Calculated properties

r2SCAN predicts that monoclinic iron chromium sulfide (C2/m) (at p = 3 GPa) (remark: without LO-TO splitting) has an ω_max(Γ) of 455 1/cm. In experiments on FeCr2S4 (cubic spinel, Fd-3m) at ambient pressure, the highest zone-centre phonon is 380 cm⁻¹ (single crystal, FIR reflectivity).

r2SCAN predicts that orthorhombic MgAgZn2 (Pmmn) has an occupation n_4d per Ag atom of 9.9, an occupied Ag 4d band center relative to the Fermi level of -5.61 eV, an occupation n_3d per Zn atom of 10 and an occupied Zn 3d band center relative to the Fermi level of -7.82 eV.